{"compound": "intermetallic ScPdCu", "space_group": "Cmcm, orthorhombic", "method": "r²SCAN", "mean atomic volume [Å3/atom]": 16}
{"compound": "Cs2NbI6", "space_group": "Fm-3m", "system": "-2.4% biaxial strain in the (110) plane", "method": "r²SCAN", "mean atomic volume [Å3/atom]": 43}
{"compound": "intermetallic Fe5Co2Pt", "space_group": "R3m, rhombohedral", "system": "+4.5% isotropic strain within the (0001) plane", "method": "CHGNet 0.3.0 (machine-learned potential)", "mean atomic volume [Å3/atom]": 13}
{"compound": "intermetallic CoNi3", "space_group": "P-6m2, hexagonal", "system": "+1% isotropic strain within the (0001) plane", "method": "r²SCAN", "mean atomic volume [Å3/atom]": 11}
{"compound": "Mg2PtAu", "space_group": "P4/mmm", "method": "r²SCAN", "mean atomic volume [Å3/atom]": 16}
{"compound": "TaTeS3", "space_group": "Ama2", "method": "HSE", "mean atomic volume [Å3/atom]": 27}
{"compound": "ordered Mg0.5Zn0.5Se0.5Te0.5", "space_group": "R3m, rhombohedral", "method": "PBEsol0", "mean atomic volume [Å3/atom]": 27}
{"compound": "strontium bismuth tantalum oxide (Sr2BiTaO6)", "space_group": "C2/m, monoclinic", "method": "r²SCAN", "mean atomic volume [Å3/atom]": 15}
{"compound": "chalcopyrite-type ZnGeP2", "method": "r2SCAN+rVV10", "mean atomic volume [Å3/atom]": 20, "measured": "volume = 20.05 Å³/atom (diffraction)"}
{"compound": "fcc La", "space_group": "Fm-3m, cubic", "method": "PET-OMAD-S (machine-learned potential)", "mean atomic volume [Å3/atom]": 34, "measured": "volume = 37.30 Å³/atom (diffraction)"}
{"compound": "ordered ScPdGa1.5Al0.5", "space_group": "Cm, monoclinic", "method": "r²SCAN", "mean atomic volume [Å3/atom]": 17}
{"compound": "holmium thulium nitride (Ho3Tm5N8)", "space_group": "R-3m, rhombohedral", "method": "r²SCAN", "mean atomic volume [Å3/atom]": 14}
{"compound": "francium zinc arsenide (Fr4ZnAs2)", "space_group": "R-3m, rhombohedral", "method": "HSE", "mean atomic volume [Å3/atom]": 49}
{"compound": "K4SmHo3Se8", "space_group": "R-3m", "method": "r2SCAN+rVV10", "mean atomic volume [Å3/atom]": 28}
{"compound": "copper gallium antimonide (Cu6GaSb)", "space_group": "Pmm2, orthorhombic", "method": "SevenNet-0 (machine-learned potential)", "mean atomic volume [Å3/atom]": 14}
{"compound": "potassium neptunium molybdenum oxide (K2NpMoO6)", "space_group": "I4/mmm, tetragonal", "method": "r2SCAN+U", "mean atomic volume [Å3/atom]": 14}